First-principles data

Compound  Space group  Theory  V0 (MLIP-relaxed structure) [Å^3/atom]  Formation energy from a machine learning potential at its own optimized geometries [eV/atom]  MLIP energy above competing phases (MLIP-relaxed structures) [meV atom⁻¹]  experimental value
AlHfBO5  P-1  the learned potential PET-MAD, at its own relaxed structure and not DFT's  9.67  -3.216  69  -
ZrCa4H10Si4O19  P1, triclinic  the learned potential PET-MAD, at its own relaxed structure and not DFT's  10.36  -2.393  45  -
copper(II) sulfide (CuS)  R-3m, rhombohedral  the learned potential PET-MAD, at its own relaxed structure and not DFT's  16.77  -0.278  -26  CuS (P63/mmc): volume 17.01 Å³/atom (diffraction); CuS (hexagonal, P63/mmc): formation enthalpy -0.275 eV/atom